Calculated properties

With DFT-PBEsol, we obtain for Ru8Si (I4/mmm) a density of states within about 0.2 eV of the Fermi energy of 0.917 states/eV per atom.
Calculations on Sb(0001) on BP(110) (zinc blende structure) with r²SCAN+rVV10 (remark: this method failed its lab check) yield a W_sep of 0.52 J/m², a work of adhesion (capped at twice the metal surface energy) of 0.52 J/m² and a Young–Dupré contact angle of 43 °.
Calculations on benitoite (BaTiSi3O9) with BEEF-vdW yield a modulus of elasticity in shear (isotropic) of 56.9 GPa, an E (polycrystalline average) of 145 GPa, an isotropic Poisson ratio ν of 0.274, an elastic stiffness constant C11 of 177 GPa, an elastic stiffness constant C12 of 59.1 GPa and an elastic stiffness constant C13 of 72.3 GPa.
With DFT-r2SCAN, we obtain for hexagonal Sc3Zr3In (P63/m) a total magnetic moment per atom of 0.0 μB per atom.
With r²SCAN+rVV10, we obtain for R-3m SrCN2(01-12) on Ia-3 La2O3(110) a W_sep of 1.25 J/m², a shortest nearest-neighbor distance across the interface of 2.48 Å and an interface dipole of 1.06 eV.
Calculations on monoclinic Ag2ZnMnO4 (P2/m) with r²SCAN+U yield a modulus of rigidity of 40.4 GPa, an elastic modulus of 111 GPa, a Poisson ratio of 0.37, a crystallographic density Dx of 6.90 g/cc, an incompressibility K of 140 GPa and a universal anisotropy index A^U of 6.1.
Calculations on hexagonal Y3CuGeS7 (P63) with DFT-r2SCAN yield a slope of the CB edge energy vs. temperature at T = 300 K in a fixed cell of -0.47 meV/K, a zero-point renormalization of the conduction band minimum at fixed lattice parameters of -109 meV and a phonon-induced CBM shift at T = 300 K in a fixed cell of -197 meV.
Calculations on triclinic Be31PdO32 (P1) with DFT-r2SCAN yield an E_f of -2.8 eV/atom.
With DFT-r2SCAN, we obtain for beta-Li3TaO4 (C2/c) (remark: doubtful: the cell isn't fully relaxed) an average volume per atom of 9 Å³/atom. In the lab, Li3TaO4 (C2/c) shows a volume of 9.43 Å³/atom (293 K, diffraction).
Calculations on triclinic C14H10O4N2 (P-1) with r²SCAN+rVV10 yield an effective electron mass at 5° to the [011] direction of 1.2 mₑ, a me* at 6° from the (100) plane normal of 3.4 mₑ and an effective electron mass at 22° to the b* axis of 13 mₑ.
With DFT-r2SCAN, we obtain for LuLiSn2 (P4/nmm) an E_f of -0.4 eV/atom.
With DFT-PBEsol, we obtain for orthorhombic Fe5Ga (Cmmm) a polycrystalline longitudinal elastic wave velocity vl of 5.775 km/s, a vt (polycrystal) of 2.997 km/s and a Debye temperature derived from elastic moduli of 444.9 K.